monoclinic K<sub>2</sub>(HF)<sub>4</sub>F<sub>2</sub>·H<sub>2</sub>O (C2, no. 5)
functional: r²SCAN+rVV10
energy of formation: -1.96 eV per atom

rock-salt ScS (Fm-3m), +3% biaxial strain in the (111) plane, other dimensions held
functional: DFT-PBEsol
mean distance to the nearest neighbour: 2.625 Å
shortest distance from S to its first shell of neighbours: 2.625 Å
longest distance from S to its first shell of neighbours: 2.625 Å

rhombohedral Cs<sub>2</sub>CaYBr<sub>6</sub> (R3m, no. 160)
functional: r²SCAN+rVV10
volume: 35.7 Å³ per atom

Al, -1.5% biaxial strain in the (001) plane
functional: PBE+D4
remark: doubtful: the k-mesh, or the interpolation on it, may be too coarse
volume: 15.6 Å³ per atom
lab value: unstrained Al (Fm-3m): volume 16.41 Å³/atom (diffraction)

GaP, at 1 GPa
functional: DFT-PBEsol
elastic constant C44: 67.56 GPa
Poisson's ratio (Hill average): 0.251
longitudinal speed of sound in a polycrystal: 6.167 km/s
transverse speed of sound in a polycrystal: 3.555 km/s
elastic Debye temperature: 433.8 K
lab value: GaP (F-43m) at ambient pressure: Poisson's ratio 0.31 (single crystal), longitudinal speed of sound 6.3 km/s, transverse speed of sound 3.75 km/s; GaP (zincblende, F-43m) at ambient pressure: C44 70.3 GPa (300 K), Debye temperature 445 K

RbNaSnO3 (C2/c)
functional: hybrid DFT (HSE06)
computed band gap: 3.79 eV

tetragonal GeO<sub>2</sub>
functional: HSE06@PBE
computed band gap: 3.42 eV
lab value: band gap 4.6 eV (rutile, single crystal, spectroscopic ellipsometry)

TiWTc2 (Fm-3m)
functional: DFT (r2SCAN)
resistivity at 300 K: 7.7 μΩ cm

trigonal MgCdZnTe<sub>3</sub> (P3m1, no. 156)
functional: DFT-PBEsol
remark: doubtful
mean electronic relative permittivity: 7.858
mean lattice thermal conductivity at 300 K: 4.648 W/(m K)
lattice thermal conductivity across the c axis at 300 K: 5.022 W/(m K)
lattice thermal conductivity along the c axis at 300 K: 3.900 W/(m K)
mean lattice thermal conductivity at 300 K with a single isotope of each element: 4.752 W/(m K)
long-wavelength refractive index (mean over directions): 2.803

tetragonal Lu<sub>6</sub>Be<sub>5</sub>F<sub>28</sub> (I-4m2, no. 119)
functional: DFT (r2SCAN)
volume: 14.3 Å³ per atom

Ge2SSe (Pmn21)
functional: DFT (LDA)
hole mass (harmonic mean over directions): 0.308 m_e

rhombohedral BiOAt (R-3m, no. 166)
functional: r²SCAN+rVV10
net moment: 0.00 μB per atom

cubic double perovskite Sr2CdWO6 (Fm-3m)
functional: DFT (r2SCAN)
density-of-states mass of the electrons: 5.05 mₑ
electron mass in the lightest direction: 2.29 mₑ
electron mass in the heaviest direction: 2.29 mₑ
electrons' distance to the next band at their edge: 0.94 eV
density-of-states mass of the holes: 7.92 mₑ
hole mass in the lightest direction: 0.72 mₑ

cubic Zn<sub>4</sub>Se<sub>3</sub>O (P-43m, no. 215)
functional: DFT-PBEsol
density: 5.525 g/cm³
mean distance to the nearest neighbour: 2.194 Å
lattice constant a: 5.367 Å
mean distance from Se to its 4 nearest neighbours: 2.428 Å
mean distance from O to its 4 nearest neighbours: 2.053 Å

cubic Cs<sub>2</sub>LiAlF<sub>6</sub> (Fm-3m, no. 225)
functional: DFT (r2SCAN)
volume: 15.3 Å³ per atom

hexagonal ordered VSe<sub>0.5</sub>S<sub>0.5</sub> (P-6m2, no. 187)
functional: r²SCAN+rVV10
net moment: 0.00 μB per atom

Zn2SSe (P3m1), +1.6% biaxial strain in the (0001) plane
functional: SevenNet-0 (machine-learned potential)
lowest optical phonon at the zone centre (negative if imaginary): 67.73 cm⁻¹

ZnB2Se4 (No. 82)
functional: r²SCAN+rVV10
net moment: 0.00 μB per atom

hexagonal Ca(OH)I (P6<sub>3</sub>mc, no. 186)
functional: r²SCAN+rVV10
density: 3.93 g/cm³
energy above competing phases: 36 meV/atom
cohesive energy: 4.21 eV/atom

Ga5Al4As5Te6 (C2)
functional: hybrid DFT (HSE06)
computed band gap: 1.76 eV

BeGeN2 (Pna21)
functional: hybrid DFT (HSE06)
computed least direct gap: 5.03 eV
lab value: BeGeN2 (Pmc21): band gap 4.9 eV (powder, diffuse reflectance)

WMoS2Te2, sheet, +1% biaxial strain in its plane
functional: HSE06@PBE
computed smallest direct gap: 1.554 eV

rutile MgF<sub>2</sub>, -3.6% biaxial strain in the (001) plane
functional: r²SCAN+D3(BJ)
static permittivity: 5.2
lab value: unstrained MgF2 (P42/mnm): static permittivity 5.289 (powder, 300 K, capacitance at 1 kHz)

tetragonal Ti<sub>2</sub>CuH<sub>2</sub> (I4/mmm, no. 139)
functional: PBEsol+DMFT at 600 K with a fixed double counting
magnetic ions' share of the states at the poorer edge of the gap by DMFT, taken as 0 if there is no gap or a wide band sets it: 0.0 %